Calculated properties

Calculations on MnNi₂Ir (I4̄m2, tetragonal) with r²SCAN + spin-orbit coupling yield a magnetic anisotropy constant of -10.9 MJ/m³ and a magnetic anisotropy energy of -1.6 meV per magnetic atom.
With r2SCAN meta-GGA, we obtain for Y₂RuIrGa (Imm2, orthorhombic) a calculated band gap with spin-orbit coupling of 0.00 eV.
With HSE06 hybrid DFT, we obtain for SrAg2P4 (I4/mmm) a density of states within about 0.2 eV of the Fermi level of 0.258 states/eV per atom.
With r²SCAN+rVV10, we obtain for Fd3̄m ZrMo₂ (100) on top of P6₃mc MgTe (112̄0) a shortest distance across of 2.77 Å and an interface dipole of -0.415 eV.
Calculations on a-Co–Ta–Si (72 at.% Co, 10 at.% Ta and 18 at.% Si) with r2SCAN meta-GGA (remark: a learned potential made the glass) yield a density of 9.41 g/cm³.
Calculations on Ti₅Pd₄In (Pmmm, orthorhombic) with r2SCAN meta-GGA yield a mean Bader basin volume (Ti) of 11.3 Å³, a mean Bader basin volume (Pd) of 20.7 Å³ and a mean Bader basin volume (In) of 22.4 Å³.
With r2SCAN meta-GGA, we obtain for CsCaScF₆ (Imma, orthorhombic) an energy above hull of 36 meV/atom, a cohesive energy of 5.32 eV/atom and a density of 3.21 g/cm³.
With r2SCAN meta-GGA, we obtain for a substitutionally disordered alloy of TaCo₂.₂₅Ir₀.₇₅ (Pm3̄m, cubic) a mean sizes of spin moments in atomic spheres (Ta) of 0.25 μB, a mean sizes of spin moments in atomic spheres (Co) of 1.05 μB and a mean sizes of spin moments in atomic spheres (Ir) of 0.06 μB.
With r2SCAN meta-GGA, we obtain for Cu₂VO₅ (Pnnm, orthorhombic) a nearest neighbours (V–O) of 1.66 Å and a nearest neighbours (Cu–O) of 1.84 Å.
Calculations on Ga₂Al₅P₄Sb₃ (R3m, rhombohedral) with PET-MAD-S 1.6 (machine-learned potential) yield a volume of 24 Å³/atom.
With r2SCAN meta-GGA, we obtain for tetrarooseveltite (bismuth arsenate) a highest polar longitudinal frequency of 861 cm-1.
With r2SCAN meta-GGA, we obtain for Mg₂SnGeN₄ (Pmn2₁, orthorhombic) (at 600 K) a lattice thermal conductivity of 23 W/(m K), an isotopically pure lattice thermal conductivity of 24 W/(m K), a lattice thermal conductivity in 100 nm grains of 10 W/(m K), a lattice thermal diffusivity of 7.7 mm²/s, an isochoric heat capacity of 2.95 MJ/(m³ K) and a heat capacity weighted anharmonic linewidth percent of frequency of 0.96.
With PET-MAD-S 1.6 (machine-learned potential), we obtain for Cu₂PbSe₂Te (Imm2, orthorhombic) a lowest optical phonon at the zone centre (negative if imaginary) of 37.35 cm⁻¹.
Calculations on BaIn₂Te₄ (Cccm, orthorhombic) with HSE06 + spin-orbit coupling yield a undoped Seebeck coefficient (a, 900 K) of -328 μV/K, a undoped Seebeck coefficient (b, 900 K) of -403 μV/K and a undoped Seebeck coefficient (c, 900 K) of -568 μV/K.
Calculations on Hg3MoN4 (Pmn21) with r2SCAN meta-GGA yield a lowest optical phonon at the zone centre (negative if imaginary) of 14.35 cm⁻¹.
With r2SCAN meta-GGA, we obtain for nickel monosilicide (C2/m, monoclinic) a shear modulus of 70.1 GPa, a Young's modulus of 185 GPa, a Poisson ratio of 0.32, a density of 6.02 g/cm³, a hydrostatic bulk modulus of 152 GPa and a universal anisotropy index of 2.3. Experiment gives NiSi (B31 (MnP type), Pnma) a density of 5.86 g/cm³. Experiment gives NiSi (Pnma) a Young's modulus of 132 GPa (average for polycrystalline thin film) and a bulk modulus of 165 GPa (powder, 300 K, synchrotron X-ray diffraction in a diamond anvil cell).
With PET-OMat-S (machine-learned potential), we obtain for MgNiCuZn (F-43m) (at 7.5 GPa) a lowest optical phonon at the zone centre (negative if imaginary) of 152.7 cm⁻¹.
With r²SCAN+rVV10, we obtain for Y₄GeTe₂S (P2/m, monoclinic) a reflectance (450 nm) of 30 %, a reflectance (550 nm) of 31 %, a reflectance (633 nm) of 33 % and a reflectance (650 nm) of 33 %.
Calculations on RbBa₂PtO₄ (I4/mmm, tetragonal) with HSE06 hybrid DFT yield a calculated least direct gap of 1.63 eV.
With r2SCAN meta-GGA, we obtain for CrAlGe (Fdd2, orthorhombic) a field gradient Vzz (Cr) of 1.46 ×10²¹ V/m², a field gradient's asymmetry (Cr) of 0.89, a quadrupole coupling size (Cr) of 5.29 MHz, a highest NQR line (Cr) of 2.97 MHz, a field gradient Vzz (Al) of -1.67 ×10²¹ V/m² and a field gradient's asymmetry (Al) of 0.54.
Calculations on Sc₇Sb (Fm3̄m, cubic) with r2SCAN meta-GGA yield an absorption of a small sphere in water (400 to 700 nm) of 24 μm²/μm³ and an absorption of a small sphere in water (700 to 1350 nm) of 5.8 μm²/μm³.
Calculations on p-type transport in CuInZrSe₂S (Cmcm, orthorhombic) with HSE06 + spin-orbit coupling yield a Seebeck coefficient at 600 K (doping 1e+18 per cm³) of 536 μV/K, a Seebeck coefficient at 600 K (doping 1e+19 per cm³) of 344 μV/K, a Seebeck coefficient at 600 K (doping 1e+20 per cm³) of 175 μV/K and a Seebeck coefficient at 600 K (doping 1e+21 per cm³) of 47 μV/K.
With GW (G0W0@r²SCAN), we obtain for hexagonal zinc telluride (P6₃mc, hexagonal) a calculated least direct gap of 2.63 eV, a quasiparticle weight at valence top of 0.78, a quasiparticle weight at conduction bottom of 0.80, a calculated band gap with spin-orbit coupling of 2.36 eV and a calculated least direct gap with spin-orbit coupling of 2.36 eV. In the lab, ZnTe (P63mc) shows a band gap of 2.3 eV (nanostructure, micro-photoluminescence of single nanowires at room temperature).
Calculations on Fr₂Cd₂S₃ (C2/m, monoclinic) with r²SCAN+rVV10 yield a volume of 32 Å³/atom.